Sr2Cd3O5 [No. 160] was studied in hybrid DFT (HSE06), where its net moment equals 0.0 μB/atom.
HfTe3 [No. 11] was studied in r²SCAN+D4, where its net moment equals 0.0 μB/atom.
Within DFT (r2SCAN), BaCdPb [No. 187] is found to have a shear modulus of 20 GPa and a Young's modulus of 49.1 GPa.
TiNbRu2 [No. 123] was studied in DFT (PBEsol), where its lowest optical phonon at the zone centre (negative if imaginary) equals 143.2 cm⁻¹.
Ta2O5 [Pmm2] (+2% biaxial strain in the (001) plane, other dimensions held) was studied in PBE0@PBE, where its calculated band gap equals 4.3 eV. As measured, unstrained Ta2O5 (phase not stated) has a band gap of 4.0 eV.
Within r²SCAN+U fit to orders, TiTcO4 [No. 65] (transition: Néel) is found to have a Curie-Weiss temperature by the fit to orders of -489 K.
Within hybrid DFT (HSE06), LaSbOTe2 [R-3m] is found to have a calculated band gap of 1.3 eV.
Within r²SCAN+rVV10, CsThBrCl4 [No. 14] is found to have a density of 4.05 g/cm³, an energy above competing phases of 24 meV/atom and a cohesive energy of 4.42 eV/atom.
Within HSE06@PBE, SnSiO4 [No. 4] (+0.75% axial strain in the [001] direction) is found to have a calculated smallest direct gap of 4.988 eV.
SrHfS4 [No. 131] was studied in hybrid DFT (HSE06), where its calculated least direct gap equals 1.07 eV.
Within GW (G₀W₀@PBE), Mg4S2SeTe [No. 156] is found to have a calculated band gap of 2.6 eV.
Within PBEsol+DMFT at 600 K with a fixed double counting, LiMnAuAl [F-43m] (double counting: fixed, kelvin: 600) is found to have a magnetic ions' share of the states at the poorer edge of the gap by DMFT, taken as 0 if there is no gap or a wide band sets it of 0.0 %.
Within DFT (PBE), the (10-10) TiSiC2 surface [No. 186] (film thickness 8.3 Å) is found to have a mean distance to the nearest neighbour of 1.874 Å, a distance between the film's outermost nuclei of 7.893 Å and a shortest distance between two atoms of 1.807 Å.
InGa3 [No. 26] was studied in DFT (r2SCAN), where its volume equals 22 Å³/atom.
Within DFT (PBE), the (110) surface of Ti2GaAl [Pmmm] (9.2 Å film) is found to have a calculated band gap of 0.0 eV.
Within DFT (r2SCAN), ZrFe6Al6 [No. 71] is found to have a net moment of 0.9 μB/atom.
InGa3SeS3 [No. 156] (uniaxial [0001] strain of -3%, laterally clamped) was studied in PBE+D3(BJ) (remark: doubtful), where its static permittivity equals 10.
Within DFT (r2SCAN), Gd2Ag2Zn [No. 127] is found to have a shear modulus of 13 GPa and a Young's modulus of 38 GPa.
CsRbSn2Br6 [No. 123] (2/2 superlattice) was studied in PBE+D3(BJ), where its calculated band gap equals 0.4 eV.
B2NP [No. 156] (external pressure of 1.5 GPa) was studied in GW (G₀W₀@PBE), where its calculated band gap equals 1.2 eV.
LiBaAs [No. 187] (external pressure of 1.5 GPa) was studied in WC, where its calculated band gap equals 0.5 eV.
Within r²SCAN+rVV10, ScNiSi3 [No. 65] is found to have a density of 4.16 g/cm³, a cohesive energy of 5.37 eV/atom and a states at Fermi level of 0.241 per eV per atom. As measured, ScNiSi3 (Amm2) has a density of 4.09 g/cm³ (measured density).
YbUO4 [P4/mbm] was studied in DFT (r2SCAN), where its energy of formation equals -3.6 eV/atom.
Ag2InGa [No. 123] was studied in DFT (PBEsol), where its volume equals 18 Å³/atom.
Within DFT (r2SCAN), NaMgBe3F9 [No. 146] is found to have a net moment of 0.0 μB/atom.
Cu2O containing 10^18 Na atoms/cm³, grown at 880 °C and anion richness 0.8 (0 = anion-poor, 1 = anion-rich) was studied in VASP (PBEsol with hybrid band edges), where its acceptor level equals 0.145 eV and its log10 of the compensating charge per cm³ equals 19.19.
Within DFT (PBE), Li2AgSn [F-43m] is found to have a volume of 18 Å³/atom. When it is measured, the volume is 17.58 Å³/atom (diffraction).
Within DFT (PBEsol), niccolite (NiAs) (-1.5% axial strain in the [0001] direction) is found to have a lowest optical phonon at the zone centre (negative if imaginary) of 111.8 cm⁻¹, a resistivity from phonons at 300 K (in the basal plane) of 16.82 μΩ cm, a resistivity from phonons at 300 K (along c) of 18.38 μΩ cm, an electron-phonon coupling constant λ of 0.580 and an electrons' mean free path at 300 K of 5.176 nm. When unstrained NiAs (P63/mmc) is measured, the resistivity is 34 μΩ cm (powder, 300 K, four-lead). When unstrained NiAs (niccolite, P63/mmc) is measured, the resistivity is 200 μΩ cm (natural mineral sample).
AlP [No. 119] was studied in PET-OMAD-S (machine-learned potential), where its volume equals 20 Å³/atom.
La9Sc7O24 [No. 2] was studied in DFT (r2SCAN), where its density equals 5.84 g/cm³ and its cohesive energy equals 7.07 eV/atom.
B2PSb [R3m] (+3% biaxial strain in the (0001) plane, other dimensions held) was studied in DFT (PBEsol), where its lowest optical phonon at the zone centre (negative if imaginary) equals 147.9 cm⁻¹.
Within DFT (PBEsol), HP-LaPdSn is found to have a resistivity at 300 K of a square wire 8 nm wide of 38.1 μΩ cm.